formula  symmetry  case  theory  V/N [Å3/atom]  experimental value
Sc3TeI7  #156  -  vdW-DF-cx  35  -
12R-Rb2LiFeF6  -  -  r²SCAN+U  14  volume = 14.37 Å³/atom (diffraction)
zinc-blende GaP  F-43m  at 1.5 GPa  r2SCAN meta-GGA  20  GaP (F-43m) at ambient pressure: volume = 20.24 Å³/atom (diffraction)
rock-salt SnSe  -  -  HSE06 hybrid DFT  27  volume = 27.27 Å³/atom (diffraction)
Mg8SiGe3  Pm-3m  -  DFT (PBEsol)  21  -
ordered Hg0.75Cd0.25Sb  #7  -  r2SCAN meta-GGA  30  -
Rb2TlAlF6  #225  -  r²SCAN0  17  -
Co3Ag3Sn2  #25  +1% biaxial strain in the (100) plane  DFT (PBE)  17  -
Sn6SiF16  #15  -  r²SCAN+rVV10  15  -
RaInAlTe4  I-4  -  HSE06+D3  36  -
NpTiO5  P2221  -  r²SCAN+rVV10  13  -
NiCu3  Pmmm  -  EAM (force field)  12  -
LiGd2TaO6  #14  -  DFT (PBE)  12  -
zinc-blende ZnS  F-43m  -1% biaxial strain in the (001) plane  DFT (PBE)  20  unstrained ZnS (F-43m): volume = 19.09 Å³/atom (diffraction)
graphite (C)  P63/mmc  -1.2% biaxial strain in the (0001) plane  GFN1-xTB (tight binding)  8  unstrained C (P63/mmc): volume = 8.82 Å³/atom (diffraction)
fluorite-type LaH2  #225  -  PET-MAD-S 1.6 (machine-learned potential)  15  volume = 15.09 Å³/atom (diffraction)
LaIrAl4Si2  #123  -  r2SCAN meta-GGA  18  -
CaF2  Fm-3m  -  DFT (PBEsol)  13  volume = 13.59 Å³/atom (diffraction)
TiTaB2  P-1  no spin  r2SCAN meta-GGA  11  -
TlSbSeS  R3m  -  DFT (PBE)  28  -
PrRhC2  #38  -  r2SCAN meta-GGA  15  -
cubic Li3Sb  -  at 3 GPa  DFT (PBE)  16  Li3Sb (Fm-3m) at ambient pressure: volume = 17.75 Å³/atom (diffraction)
antiperovskite Sr3NSb  -  -  LAK  29  -
Ta  #229  -  spline MEAM (force field)  18  volume = 18.06 Å³/atom (diffraction)